Experimental results

RbTi2P3O12 (R-3c, hexagonal axes, 108 atoms per cell, 295 K, diffraction) by measurement -> unit cell volume 1400 Å³